DFT results

Q: What does DFT (r2SCAN) give for La6MoO12 (space group R-3)?
A: The bulk modulus B0 is 130 GPa.

Q: What does Boltzmann equation in the hybrid HSE06 give for NaCaTmS3 (space group #44) (temperature: 300)?
A: The average κL at 300 K (HSE06, BTE) is 5.26 W m-1 K-1, the lattice thermal conductivity along the least conductive direction at 300 K (BTE, HSE06) is 3.21 W m-1 K-1, the lattice thermal conductivity anisotropy ratio κ_max/κ_min at 300 K (BTE, HSE06) is 2.18, the avg. phonon linewidth/frequency (300 K, BTE, HSE06) is 2.01 % and the HSE06 BTE fraction of phonon thermal conductivity arising from intermode tunneling at 300 K is 3.14 %.

In experiments on FeMoO4 (phase not stated), the formation enthalpy is -257 kcal/mol (298 K).
Task: estimate the r2SCAN+U result for FeMoO4 (space group #12).
Answer: E_f -1.8 eV/atom

Task: estimate the DFT (r2SCAN) result for ZrIrIn (space group #62).
Answer: DOS at EF with SOC 0.48 per eV per atom

Q: What does DFT (r2SCAN) give for InTaO4 (space group C2/m)?
A: The electronic dielectric constant is 3.92, the ε0 − ε∞ is 10.5, the refr. index is 1.98, the birefringence Δn is 0.095, the below-gap reflectance is 0.108 and the clamped-ion polarisability is 10.1 Å³ per formula unit.

Q: What does DFT (r2SCAN) give for NiCuGa6 (space group #65)?
A: The Drude plasma frequency is 6.88 eV, the root-mean-square Fermi velocity is 10.2 ×10⁵ m/s, the ρλ is 11.0 ×10⁻¹⁶ Ω m², the plasma frequency along the direction where it is lowest is 5.37 eV, the maximum Drude plasma frequency is 8.05 eV and the ρ × λ (best axis) is 8.50 ×10⁻¹⁶ Ω m².

Q: What does r2SCAN+rVV10 give for Y6CTe5 (space group #12)?
A: The absorption cross section per unit volume of a small sphere in water from 400 to 700 nm is 10 μm²/μm³ and the absorption cross section per unit volume of a small sphere in water from 700 to 1350 nm is 13 μm²/μm³.

Task: estimate the r2SCAN with HSE06 band edges result for interstitial Mg in Mg4P6N12S (space group I-43m) (remark: further charges may be stable).
Answer: no-phonon line energy for hole trapping by the defect in charge state +1 4.60 eV, relaxation energy E_rel (hole capture, initial charge +1) 1.36 eV, mean phonon energy of the q → q + 1 hole-capture transition with q = +1 50 meV, lower-bound Huang-Rhys factor for capture of a hole by the defect with charge +1 27.4, classical barrier height Eb for nonradiative h⁺ capture at q = +1 1.94 eV and emission peak energy for radiative hole capture in charge state +1 3.24 eV

Task: estimate the r2SCAN+rVV10 with dielectric-dependent hybrid r2SCAN band edges result for an AlInP2(112) [zincblende (110)]/CuAlSe2(110) junction, lattice match 2 (remark: not checked against measurements).
Answer: valence-band edge of AlInP2 above that of CuAlSe2 0.02 eV and conduction-band edge of AlInP2 above that of CuAlSe2 -0.17 eV

Q: What does hybrid DFT (HSE06) give for Sr3Sn2O7 (space group #63)?
A: The calculated width of the largest electronic gap close to EF is 4.142 eV and the calculated ε(lowest unoccupied) − ε(highest occupied) is 4.142 eV.

Task: estimate the SG4 result for La3O4At (space group #123).
Answer: c33 63.11 GPa, c44 17.14 GPa, νH 0.267, polycrystalline P-wave velocity 3.766 km/s, polycrystalline transverse sound velocity 2.123 km/s and ΘD (elastic) 256.5 K

Experimentally, unstrained Ni2Mo3O8 (P63mc) has a = 5.747, c = 9.863 Å (15 K, neutron powder diffraction).
Q: What does DFT (r2SCAN) give for Ni2Mo3O8 (space group P63mc) (+2% biaxial strain in the (0001) plane) (remark: doubtful: this method may have relaxed the cell to another structure than the given one)?
A: The lattice parameter a is 5.870 Å, the lattice constant c is 9.916 Å, the mass density is 5.985 g/cc, the mean distance to the closest neighbouring atom is 1.971 Å, the shortest O nearest-neighbour distance is 1.867 Å and the largest O–ligand distance in the first coordination shell is 2.163 Å.

Task: estimate the DFT (r2SCAN) result for CdBeS2 (space group #26).
Answer: cv at 298 K 0.454 J/(g K)

Q: What does r2SCAN+U give for Ti2V4O9 (space group #165)?
A: The bulk modulus B0 is 209 GPa.

Q: What does hybrid DFT (HSE06) give for ZnSnCl6 (space group #148) (+3% biaxial strain in the (0001) plane)?
A: The lattice parameter a is 6.415 Å, the lattice constant c is 16.55 Å, the mass density is 3.351 g/cc, the mean distance to the closest neighbouring atom is 2.464 Å, the shortest Sn nearest-neighbour distance is 2.459 Å and the largest Sn–ligand distance in the first coordination shell is 2.459 Å.

Q: What does DFT (r2SCAN) give for SrMg2MnSe4 (space group #63)?
A: The hole effective mass along the c axis is 0.55 m_0, the effective hole mass parallel to a is 3.1 m_0 and the hole effective mass along the b axis is 4.3 m_0.

Task: estimate the DFT (r2SCAN) result for Zr3Nb3CN5 (space group P4mm).
Answer: cell volume per atom 12 Å3/atom

Q: What does r2SCAN+rVV10 give for a-Ge32Si33Te35 (remark: a learned potential made the glass)?
A: The harmonic specific heat at 500 K is 0.312 J/(g K) and the harmonic specific heat at 600 K is 0.315 J/(g K).

Task: estimate the DFT (r2SCAN) result for Y3Rh8Bi (space group #160) (remark: metallic, and in good metals electrons carry most of the heat).
Answer: B/G ratio 3.00, longitudinal sound velocity 4.80 km/s, transverse sound velocity 2.30 km/s, Debye-averaged speed of sound 2.59 km/s, ΘD 297 K and minimum lattice thermal conductivity 0.77 W m-1 K-1

Task: estimate the DFT (r2SCAN) result for MgHgS2 (space group #115).
Answer: hole effective mass in the ab plane 0.92 m_0 and hole effective mass along the c axis 1.3 m_0

Q: What does DFT (r2SCAN) give for CuNiS2 (space group #122)?
A: The Im ε_inter at ħω = 0.5 eV is 62, the Im ε_inter at ħω = 0.75 eV is 95, the Im ε_inter at ħω = 1 eV is 49, the Im ε_inter at ħω = 1.25 eV is 23, the Im ε_inter at ħω = 1.5 eV is 11 and the Im ε_inter at ħω = 2 eV is 4.3.

Task: estimate the r2SCAN+rVV10 result for Fm-3m CaS(100) on Fm-3m TbN(100).
Answer: work of interfacial separation 0.535 J/m2, shortest nearest-neighbour distance across the interface 2.70 Å and interfacial dipole energy -0.115 eV

Q: What does PBEsol+DMFT give for pyrochlore Y2V2O7?
A: The max. long-lived d moment (PM state) is 0.976 μ_B and the largest instantaneous d-electron local moment is 1.522 μ_B.

Task: estimate the DFT (r2SCAN) result for Y2Ga3Al3 (space group #47).
Answer: Drude plasma frequency 6.08 eV, root-mean-square Fermi velocity 8.66 ×10⁵ m/s, ρλ 12.7 ×10⁻¹⁶ Ω m², plasma frequency along the direction where it is lowest 5.97 eV, maximum Drude plasma frequency 6.21 eV and ρ × λ (best axis) 11.8 ×10⁻¹⁶ Ω m²